Simulation summary

Cr4SiSe8 (space group F-43m) / DFT (r2SCAN) / mean atomic volume: 21.7 Å^3/atom
ZrSnS3 (space group Pnma) / r²SCAN+rVV10 / mean atomic volume: 24.0 Å^3/atom; vs experimental value: volume = 23.63 Å³/atom (295 K, diffraction)
MgLaPd2 (space group R-3m) / PET-MAD-S 1.6 (machine-learned potential) / mean atomic volume: 21.6 Å^3/atom
Ru4AuAl5 (space group P4/mmm) / DFT (r2SCAN) / mean atomic volume: 13.7 Å^3/atom
WMg6 (space group Fm-3m) / revTPSS / mean atomic volume: 21.7 Å^3/atom
Pr3Ta2N6 (space group I4/mmm) / DFT (r2SCAN) / mean atomic volume: 14.9 Å^3/atom
Zr4Rh4Sb3As (space group P-43m) / DFT (r2SCAN) / mean atomic volume: 20.3 Å^3/atom
GaAl2P3 (space group P3m1) / SevenNet-l3i5 (machine-learned potential) / mean atomic volume: 20.8 Å^3/atom
Ba3FeRu2O9 (space group P63/mmc) / DFT (r2SCAN) / mean atomic volume: 13.4 Å^3/atom
Y2Cu3Al5 (space group P4mm) / DFT (r2SCAN) / mean atomic volume: 17.6 Å^3/atom
hcp Y (space group P63/mmc) / BEEF-vdW / mean atomic volume: 32.8 Å^3/atom; vs experimental value: volume = 33.79 Å³/atom (diffraction)
Mn3N4 (space group Pnma) / DFT (r2SCAN) / mean atomic volume: 9.6 Å^3/atom